| crystal | symmetry | system | theory | result | experiment |
|---|---|---|---|---|---|
| Eu2SnCl6 | P-62m | - | the Hubbard-I limit (on PBEsol, with multiplets scaled to measurement) | f ion's valence in the Hubbard-I limit 2 | - |
| SnSb₂Te₄ | No. 166 | 2D sheet, 2L | rev-vdW-DF2 | cleavage energy 0.4 J/m2 | - |
| wolframite-type scandium tantalate | No. 13 | temperature: 300 | DFT-r2SCAN | lattice thermal conductivity in its best direction at 300 K by the Boltzmann equation in r2SCAN 12.03 W/(m K); mean lattice thermal conductivity with one isotope of each element at 300 K by the Boltzmann equation in r2SCAN 9.54 W/(m K); share of the heat-carrying phonons' scattering that is by four-phonon collisions at 300 K by the Boltzmann equation in r2SCAN 3 %; free path beyond which half of the heat is carried at 300 K by the Boltzmann equation in r2SCAN 43.3 nm | - |
| β-MgCl2 | P-3m1 | sheet, 3 layers | rVV10 | cleavage energy 0.2 J/m2 | - |
| rock-salt CsF | Fm-3m | - | GW (G0W0 from PBE) | calculated band gap 8.3 eV | band gap 9.9 eV (rocksalt) |
| K2Pd(CN)4 | C2/m | - | HSE06, of the electrons alone, at long wavelengths | birefringence 0.227; refractive index 1.499 | - |
| WP2 | Cmc21 | - | r2SCAN+rVV10 | volume 15 Å³/atom | volume 14.64 Å³/atom (diffraction) |
| KLiPtSe₃ | No. 12 | - | vdW-DF-cx | density 5.03 g/cm³; energy above competing phases 94 meV/atom | - |